rutile ferrous fluoride (No. 136) by BLYP -> m$_{spin}$(Fe) 3.32 μB; vs experiment: ordered moment 4.05 μB (rutile, powder, for Fe, neutron diffraction)
ilmenite (ferrous titanate) by optB88-vdW -> m$_{spin}$(Fe) 3.35 μB; vs experiment: ordered moment 4 μB (ilmenite, for Fe)
iron(II) aluminate (No. 227) by optB88-vdW -> m$_{spin}$(Fe) 3.15 μB